DFT results

triclinic (C<sub>6</sub>H<sub>6</sub>O<sub>2</sub>)(C<sub>10</sub>H<sub>2</sub>N<sub>4</sub>) (P-1, no. 2) by r²SCAN+rVV10 -> occupation n_2p per C atom 2.5, barycentre of the filled part of the C 2p band referenced to the valence band edge E<sub>v</sub> -5.85 eV, occupation n_1s per H atom 0.6, barycentre of the filled part of the H 1s band referenced to the valence band edge E<sub>v</sub> -7.00 eV, occupation n_2p per O atom 4.7, barycentre of the filled part of the O 2p band referenced to the valence band edge E<sub>v</sub> -5.25 eV
amorphous In–Sn–Ga–Zn–O (12.2 at.% In, 10.6 at.% Sn, 9.1 at.% Ga, 7.5 at.% Zn and 60.6 at.% O) by r²SCAN+rVV10 (remark: a learned potential made the glass; this method failed its lab check; its conductivities tend to be low) -> thermal conductivity at 600 K from Allen-Feldman theory 0.913 W/(m·K)
hexagonal Hf<sub>6</sub>ZnIn<sub>2</sub> (P-62m, no. 189) by r2SCAN meta-GGA -> (ρλ)_max (worst transport axis) 63.3 ×10⁻¹⁶ Ω m²
Sr2CuAgSb2 (P-6m2) by r²SCAN+rVV10 shifted to the HSE06 gap -> long-wavelength refractive index 3.39, optical permittivity ε<sub>opt</sub> 11.5, real part of the complex refractive index at 589 nm 4.41, optical birefringence (λ → ∞) 0.486, Δn(589 nm) 0.654, direct absorption edge (α = 1 μm⁻¹) 1.48 eV
half-Heusler YbPdSb by r2SCAN meta-GGA -> absolute value of the spin moment μ<sub>S</sub> at the Yb site (SOC included) 0.30 μ_B, total m<sub>s</sub> (with SOC) 0.32 μB per formula unit
tetragonal Ir<sub>2</sub>AgZn<sub>9</sub> (P4/mmm, no. 123) by r2SCAN meta-GGA -> reflectance (λ = 450 nm) 51 %, reflectance (λ = 550 nm) 62 %, reflectance (λ = 633 nm) 68 %, reflectance (λ = 650 nm) 69 %
Ga3AsTeSe2 (Cm), at 600 K by r²SCAN+rVV10 -> intragrain lattice thermal conductivity along a for a grain size of 100 nm 1.9 W/(m·K), κ<sub>L</sub> along b in a single 100 nm grain 3.0 W/(m·K), lattice contribution to the thermal conductivity along c within one grain of size 100 nm 1.9 W/(m·K)
orthorhombic Lu<sub>2</sub>Ni<sub>3</sub>B<sub>6</sub> (Cmmm, no. 65), (221) surface plane, outermost layer 2 B, subsurface B by r2SCAN meta-GGA -> surface relaxation Δz of the outer B atoms (relative to the slab center, outward positive) -0.15 Å
L12-ordered CoNi<sub>3</sub> by r2SCAN meta-GGA -> Co local moment 2.08 μ_B, Ni local moment 0.79 μ_B; vs observed: CoNi3 (alloy, Fm-3m): ordered moment 0.65 μB (for Ni, neutron diffuse scattering); CoNi3 (Fm-3m): ordered moment 1.9 μB (for Co, neutron diffraction)
L12 PdCu<sub>3</sub> by r2SCAN meta-GGA (remark: metallic, and in good metals electrons carry most of the heat) -> electron thermal conductivity k<sub>e</sub> at 300 K (WF law) 270 W/(m·K), bulk-to-shear modulus ratio 3.23, longitudinal elastic wave velocity (v<sub>l</sub>) 4.89 km s⁻¹, transverse acoustic velocity 2.29 km s⁻¹, Debye-averaged speed of sound 2.58 km s⁻¹, Debye temperature 332 K, κ<sub>L</sub>,min 0.98 W/(m·K); vs observed: PdCu3 (disordered fcc (A1), Fm-3m): Debye temperature 323 K (calorimetric)
cubic Cd<sub>3</sub>BeTe<sub>4</sub> (P-43m, no. 215), I-for-Te substitution (I<sub>Te</sub>), at the chemical potential limit most favorable to the defect by r²SCAN+rVV10 with HSE06 band edges -> E<sub>f</sub>(q = +1, E<sub>F</sub> = E<sub>VBM</sub>) -0.52 eV, E<sub>f</sub>(q = -1, E<sub>F</sub> = E<sub>VBM</sub>) 3.30 eV
monoclinic Ca<sub>8</sub>GaSn<sub>2</sub> (C2/m, no. 12) by r2SCAN meta-GGA -> total m<sub>s</sub> (with SOC) 1.82 μB per formula unit
monoclinic CaTiOsO<sub>6</sub> (C2, no. 5) by r2SCAN meta-GGA -> paramagnetic Curie–Weiss temperature 44 K
orthorhombic Cr<sub>5</sub>Fe (Cmmm, no. 65) by r2SCAN meta-GGA -> electronic DOS at the Fermi energy 0.18 per eV per atom
triclinic Li<sub>2</sub>MgCrF<sub>6</sub> (P1, no. 1) by r²SCAN+U -> Li–F nearest-neighbor distance 1.86 Å, Mg–F nearest-neighbor distance 1.96 Å, Cr–F nearest-neighbor distance 1.98 Å
orthorhombic TaTi<sub>2</sub>MoP<sub>4</sub> (Pmm2, no. 25) by PET-OMat-S (machine-learned potential) -> modulus of rigidity (Hill average) 96.16 GPa, VRH Young's modulus 239.7 GPa, Voigt-Reuss-Hill Poisson ratio ν<sub>VRH</sub> 0.246, isotropic aggregate V<sub>P</sub> 6.511 km s⁻¹, transverse sound velocity v<sub>t</sub> of the polycrystalline aggregate 3.777 km s⁻¹, Debye temperature (elastic) 502.8 K
CeZnPO (R-3m), at 600 K by r2SCAN meta-GGA -> force from third-order IFCs as % of that from second-order IFCs at classical thermal displacements 26, percent 4-phonon contribution to τ⁻¹ of heat-carrying phonons 10, percent of lattice heat conduction due to interband phonon tunneling 6
hexagonal Y<sub>4</sub>Au<sub>9</sub>Al<sub>13</sub> (P-6m2, no. 187) by r2SCAN meta-GGA -> electronic DOS at the Fermi energy 0.35 per eV per atom
garnet Y<sub>3</sub>Al<sub>5</sub>O<sub>12</sub> (Ia-3d, no. 230), Cu diffusing interstitially, 1+ charge state by HSE06 hybrid DFT -> migration barrier for 3D percolation 0.40 eV
monoclinic BaScBi<sub>2</sub> (C2/m, no. 12) by r²SCAN+rVV10 -> 46 component of the elastic stiffness tensor in Voigt notation 4.8 GPa
LiCa2PuO6 (P21/c) by r2SCAN meta-GGA -> total magnetic moment per atom 0.10 μ_B/atom
CrRu on amorphous Al2O3 by r²SCAN with HSE06 band edges (remark: a learned potential made the glass; doubtful) -> p-type SBH 4.14 eV
orthorhombic Rb<sub>2</sub>PdO<sub>2</sub> (Immm, no. 71) by r2SCAN meta-GGA -> m<sub>e</sub>*[010] 1.8 m0, m<sub>e</sub>* along a 3.6 m0, electron effective mass m<sub>e</sub>* along the c direction 6.4 m0
triclinic C<sub>11</sub>H<sub>18</sub>N<sub>6</sub> (P-1, no. 2) by r²SCAN+rVV10 -> cell volume per atom 7.8 Å^3/atom